C11H11ClN2O3 [P-1] | r2SCAN+rVV10 | shear elastic modulus 4.6 GPa | E 12.6 GPa | Poisson ratio (ν) 0.36 | density ρ 1.60 g/cc | hydrostatic bulk modulus 13.5 GPa | universal anisotropic index 7.6
LaVO4 [I4_1/a] | r²SCAN | density-of-states mass of conduction electrons 5.2 mₑ | effective density of states at the conduction band edge at 300 K 3e+20 per cm³ | energy difference between the first and second conduction bands 0.00 eV | hole eff. mass 3.1 mₑ | valence band DOS mass 8.4 mₑ | effective density of states in the valence band at 300 K 6.1e+20 per cm³
amorphous aluminum magnesium lanthanum oxide (Mg/(Al+Mg+La) = 0.19, La/(Al+Mg+La) = 0.06) | r2SCAN+rVV10 (remark: a learned potential made the glass) | glass-limit thermal conductivity at 300 K from Cahill's formula 1.3 W/(m·K) | high-temperature minimum thermal conductivity (Cahill model) 1.7 W/(m·K) | longitudinal wave velocity 7.43 km/s | transverse sound speed cT 4.04 km/s
Sc3Ir2Cu(100) surface [Cmmm], 6.8 Å thick layer | r²SCAN | WF 3.7 eV
CrPaAsO6 [P-31c] | r2SCAN+U | Cr 3d PDOS at EF (states/eV/Cr atom) 0.11 | Pa 6d PDOS at EF (states/eV/Pa atom) 0.017 | Pa 5f PDOS at EF (states/eV/Pa atom) 0.063 | As 4s PDOS at EF (states/eV/As atom) 0.17 | As 4p PDOS at EF (states/eV/As atom) 0.002 | O 2p PDOS at EF (states/eV/O atom) 0.048
Cu2GeSe3 [Cmc21], -1.5% biaxial strain in the (010) plane | r²SCAN | cell volume per atom 21 A^3/atom; vs experiment: unstrained Cu2GeSe3 (Cc): volume = 21.48 Å³/atom (293 K, diffraction)
Zr3B4N [R-3m] | GGA-PBEsol | compression modulus 254 GPa
Li2BaCrO4 [I-42m], spins up-down-up-down | r²SCAN | total magnetic moment per atom 0.0 Bohr magnetons per atom
Si4TeS3 [Pmn2_1] | G₀W₀@r2SCAN | calculated Eg (G0W0) 0.42 eV
MgMnN2 [Pna21], no spin | r²SCAN | density ρ 4.00 g/cc | atomisation energy per atom 4.12 eV per atom | total density of states (TDOS) at EF 0.521 per eV per atom
Rb2SnTe5 [I4/mcm] | r2SCAN+rVV10 | bulk-to-shear modulus ratio 1.68 | compressional wave velocity 2.61 km/s | shear sound velocity 1.50 km/s | average sound velocity 1.67 km/s | T_Debye 150 K | theoretical minimum κL 0.28 W/(m·K)
TaMoCo6 [P-6m2] | GGA-PBEsol | heat of formation -0.2 eV per atom
Ca2Cu4SnGe3 [P-4m2] | r²SCAN | (ρλ)_max (worst transport axis) 15.7 ×10⁻¹⁶ Ω m²
SnO [Pmn2_1], Gd_{Sn} center | r2SCAN+rVV10 with HSE06 band edges (remark: further charges may be stable; 4f levels left out) | (0/+) CTL above the VBM 2.04 eV | donor ionization energy (0/+) 0.04 eV
Zr5Pb3As [P6_3/mcm], Sn_{As} center, 1 in every 4 substituted | GGA-PBEsol | substitutional energy 1.7 eV
cubic LuRh2(100) contact on orthorhombic Ba2ZnBi2(010) | r2SCAN+rVV10 with HSE06 band edges (remark: this method failed a lab check: a barrier's change between two metals on one substrate) | electron barrier height 0.185 eV | hole barrier height -0.153 eV
chalcopyrite MgGeP2(110) grown on tetragonal AgAlS2(110) | r2SCAN+rVV10 with HSE06 band edges (remark: not checked against measurements) | VBO (MgGeP2 − AgAlS2) 0.90 eV | CBO (MgGeP2 − AgAlS2) -0.20 eV
double perovskite MgLa2GeO6, Y_{La} center, 1 in every 8 substituted | evGW0@r2SCAN | calculated max. energy gap near EF 7.799 eV | calculated highest occupied to lowest unoccupied eigenvalue gap 7.799 eV
Li2MnTeO6(100) surface [C2], 4.7 Å thick layer | r²SCAN | maximum spin magnetic moment on a single atom 2.374 μB
La2OTe2 [Ibam] | r2SCAN+rVV10 | bulk-to-shear modulus ratio 2.50 | compressional wave velocity 3.88 km/s | shear sound velocity 1.98 km/s | average sound velocity 2.22 km/s | T_Debye 218 K | theoretical minimum κL 0.47 W/(m·K)
TiSiSb(100) surface [P4/nmm], 7.2 Å thick layer | r²SCAN | average nearest-neighbor distance ⟨dNN⟩ 2.622 Å | separation of the film's two opposite outermost atomic planes 5.701 Å | smallest interatomic separation 2.454 Å
Y4InGa12 [Im-3m] | r²SCAN | imaginary dielectric function ε2 (interband only) at 3 eV 16 | imaginary dielectric function ε2 (interband only) at 5 eV 6.8
GaAl3N4 [Cm], N_{Ga} center, in the growth environment that most promotes this defect | r2SCAN with HSE06 band edges | formation energy with the Fermi level at midgap 8.98 eV
Pd16S7 [I-43m] | r²SCAN | DOS at the Fermi level 0.68 per eV per atom